Calculated properties

Within PET-OMat-S (machine-learned potential), Sn2CGe (Pmn2_1) (P = 2 GPa) is found to have a V/N of 22 Å3/atom. Within r2SCAN, Be2AlB2 (Pmma) is found to have a ρ_calc of 2.69 g/cm³, a cohesive energy Ec of 4.65 eV atom⁻¹ and a total density of states (TDOS) at EF of 0.185 per eV per atom. Measurements on Ba (Im-3m) at ambient pressure find a bulk modulus of 9.4 GPa (experimental value quoted from the phonon study of Mizuki et al. 1985). Within PET-OMAD-S (machine-learned potential), Ba (Im-3m) (at 1.5 GPa) is found to have an incompressibility of 13 GPa. GaAlN2 (R-3m) was studied in PBEsol, where its lowest optical phonon frequency at Γ (imaginary shown as negative) equals 194.6 1/cm, its directionally averaged lattice thermal conductivity κL at 300 K equals 17.95 W/(m K), its κph(300 K) perpendicular to the c axis equals 17.93 W/(m K) and its average κL at 300 K (isotopically pure) equals 18.06 W/(m K). Within PBEsol, rock-salt ScSe (+0.75% strain applied along the [110] axis) (remark: doubtful) is found to have a total EPC strength λ of 1.127 and an electron mean free path at 300 K of 1.992 nm. Within r2SCAN+rVV10, Li4Cd5Bi5 (R3m) is found to have a net magnetization of 0.0 μB per atom. Within HSE06, Ba2TbO3I (P4/nmm) (remark: 4f levels left out) is found to have a calculated energy band gap of 4.6 eV. MnBr3 (P3_1) was studied in HSE06, where its calculated energy band gap equals 0.9 eV. SrMnNiP2 (P4/nmm) was studied in r2SCAN, where its largest local moment equals 3.58 μ_B, its magnetic polarization J equals 0.00 T, its abs((N_↑ − N_↓)/(N_↑ + N_↓)) at EF equals 0.0 % and its energy of the lowest non-ferromagnetic order relative to the ferromagnetic state equals -455.7 meV per magnetic atom. Within r2SCAN, LaTc2Ga2C (P4/mmm) is found to have a calculated energy band gap of 0.0 eV. A V_S^× center in La2O2S (C2/m) (biaxially strained by +1.2% in the (10-10) plane, cell of 30 atoms) was studied in PBE+D3(BJ), where its calculated maximum gap around the Fermi energy equals 2.470 eV and its calculated occupied-unoccupied gap equals 0.364 eV. Hg3Te2Se (P3_112) was studied in a Pourbaix diagram (r2SCAN+rVV10, with tabulated energies of ions and oxides), where its maximum fraction of atoms other than O and H dissolved or released as gas at pH 1 between −0.7 and 0.7 V equals 67 %, its V(O-containing solid products)/V(parent) at maximum ΔG_pbx over −0.7 to 0.7 V, pH 1 equals 0.0 and its highest energy above the Pourbaix hull at pH 1 for potentials from −0.7 to 0.7 V equals 0.38 eV atom⁻¹. Within PBE0@PBE, Ag6STeI2 (C2) is found to have a calculated energy band gap of 1.9 eV. Within Boltzmann equation in PET-MAD, on a structure that the potential relaxed and DFT didn't, KTcO4 (I4_1/a) (temperature: 300) is found to have a mean phonon thermal conductivity κph at 300 K from the Peierls-Boltzmann equation with a learned interatomic potential of 0.98 W/(m K), a highest principal lattice thermal conductivity at 300 K from the Peierls–Boltzmann equation with a machine-learned force field of 1.03 W/(m K), a min. principal κL (300 K, BTE, MLIP) of 0.87 W/(m K), a lattice thermal conductivity anisotropy ratio κ_max/κ_min at 300 K (BTE, machine-learned potential) of 1.19, a mean phonon thermal conductivity κph at 300 K for isotopically pure material (Boltzmann transport, machine-learned force field) of 0.98 W/(m K) and an average phonon broadening relative to mode frequency at 300 K from the BTE with a machine-learning force field of 6.3 %. Within optB86b-vdW, YSeH (P-6m2) (+0.8% uniaxial strain along [11-20]) is found to have a strain energy of 0.489 meV per atom and a uniaxial tensile stress (negative in compression) of 1.247 GPa. Ni3SiAs5 (Pmn2_1) was studied in r2SCAN, where its ΔHf equals -0.2 eV atom⁻¹. Within RPBE energies in a Boltzmann average over cells with 0 to 3 CO, the Pt-terminated Pt/Co bilayer supported on Ru(0001) at T = 200 °C is found to have a θ(CO) of 0.00 ML. Within r2SCAN, Y4Pb3Si (Amm2) is found to have a ΔHf of -0.7 eV atom⁻¹. Within r2SCAN, NbNi8 (I4/mmm) is found to have a ρ_calc of 9.29 g/cm³, a ΔE vs. competing phases of 29 meV per atom, a cohesive energy Ec of 4.95 eV atom⁻¹ and a total density of states (TDOS) at EF of 1.09 per eV per atom. GeSSe (P3m1) (-0.5% strain applied along the [0001] axis) was studied in PET-OMat-S+D3(BJ) (machine-learned potential), where its V/N equals 21 Å3/atom. In2AlN3 (Cmc2_1) ((100) biaxial strain, ε = +1.5%) was studied in HSE06@PBE, where its calculated energy band gap equals 1.5 eV. Within r2SCAN, Y2RuPd (Fm-3m) is found to have a ρ_calc of 7.86 g/cm³, a ΔE vs. competing phases of 42 meV per atom, a cohesive energy Ec of 5.28 eV atom⁻¹ and a total density of states (TDOS) at EF of 0.40 per eV per atom. Within PBEsol, B2 RuSi (-1.5% strain applied along the [110] axis) is found to have a V/N of 12 Å3/atom. Within HSE06, K2InCl3 (Cmmm) is found to have a calculated energy band gap of 4.0 eV.